Calculated properties

trigonal Fe2Ni7 (P-31m) was studied in r2SCAN, where its elastic constant (C11) equals 347 GPa, its elastic constant (C12) equals 141 GPa, its elastic constant (C13) equals 122 GPa, its elastic constant (C33) equals 400 GPa, its elastic constant (C44) equals 82.4 GPa and its elastic constant (C15) equals 42.1 GPa.

Within HSE06, In2CrF4 (I4/mmm) is found to have a calculated band gap of 0.00 eV.

Within HSEsol, rock-salt niobium(III) nitride is found to have an isotropic shear modulus of 161 GPa, an isotropic Young's modulus of 421 GPa, an isotropic Poisson's ratio of 0.307, an elastic constant C11 of 816 GPa, an elastic constant C12 of 138 GPa and an elastic constant C13 of 138 GPa. In the lab, it shows a shear modulus of 165 GPa (Voigt average of elastic constants measured by neutron scattering), a Young's modulus of 400 GPa (sound velocity), a Poisson's ratio of 0.26 (sound velocity), a C11 of 608 GPa (295 K, neutron scattering) and a C12 of 134 GPa (295 K, neutron scattering).

Within HSE06 + spin-orbit coupling, n-type carriers in monoclinic Pt2GeO6 (C2/m) is found to have a Seebeck coefficient at 300 K (doping 1e+18 per cm³) of -503 μV/K, a Seebeck coefficient at 300 K (doping 1e+19 per cm³) of -307 μV/K, a Seebeck coefficient at 300 K (doping 1e+20 per cm³) of -133 μV/K and a Seebeck coefficient at 300 K (doping 1e+21 per cm³) of -53 μV/K.

orthorhombic ScRuSn (Cmcm) was studied in r2SCAN, where its plasma frequency equals 3.85 eV, its rms Fermi velocity equals 4.60 ×10⁵ m/s, its resistivity times mean free path equals 16.2 ×10⁻¹⁶ Ω m², its lowest plasma frequency equals 3.61 eV, its highest plasma frequency equals 4.10 eV and its resistivity times mean free path along best axis equals 15.1 ×10⁻¹⁶ Ω m².

Within r2SCAN, Co6GaAl5 (Cmmm) is found to have an elastic constant (C11) of 361 GPa, an elastic constant (C12) of 48.4 GPa, an elastic constant (C13) of 108 GPa, an elastic constant (C22) of 361 GPa, an elastic constant (C23) of 108 GPa and an elastic constant (C33) of 337 GPa.

Within r2SCAN, orthorhombic lanthanum scandium oxide (Pnma) is found to have a binding energy of a hydrogen-like donor of 39.57 meV, an orbital radius of a hydrogen-like donor of 6.0 Å and a static permittivity that screens a point charge of 30.0.

The (0 1 0) surface of orthorhombic ordered CdTe0.75S0.25 (Pmm2) (top layer CdTe, then CdTe and CdTe, from the bulk band edges) was studied in r2SCAN+rVV10, where its surface electron affinity equals 4.55 eV.

Within PET-OMat-S (machine-learned potential), monoclinic Ti2NbTe4 (C2/m) is found to have a bulk modulus of 54 GPa.

monoclinic K2Ca3Cl8 (C2/m) was studied in r2SCAN+rVV10, where its field gradient Vzz (K) equals -0.87 ×10²¹ V/m², its field gradient's asymmetry (K) equals 0.02, its quadrupole coupling size (K) equals 1.27 MHz and its highest NQR line (K) equals 0.637 MHz.

YbNiIn2 (Cmcm) was studied in r2SCAN (remark: One structure of this formula that might lie lower, YbNiIn2 (a second form in space group Cmcm, with 40 atoms in its primitive cell), went uncalculated, so the energy above the hull may be too low), where its energy above hull equals 0.0 meV/atom.

Sc2Zr2O7 (C2/m) was studied in r2SCAN, where its strongest infrared line equals 488 cm-1, its strongest infrared line's intensity equals 2285 km/mol, its total infrared intensity equals 13085 km/mol and its highest polar longitudinal frequency equals 988 cm-1.

Within r2SCAN+rVV10, Ba2PaScAs4 (P2/m) is found to have a mean electron mass of 0.36 electron masses.

Within PBEsol, monoclinic CoRuCu10 (Pm) (remark: doubtful) is found to have a largest spin moment on one atom of 1.283 μB.

Within HSE06, rhombohedral ordered Mg0.5Zn0.5O (R-3m) is found to have a calculated least direct gap of 4.84 eV. In experiments on Mg0.5Zn0.5O (alloy, P63mc), the band gap is 4.5 eV (film).

Within r2SCAN+rVV10 with HSE06 band edges, the monoclinic V2O5 (001)/hexagonal MoS2 (0001) interface is found to have a valence offset (film less substrate) of -2.29 eV and a conduction offset (film less substrate) of -0.904 eV.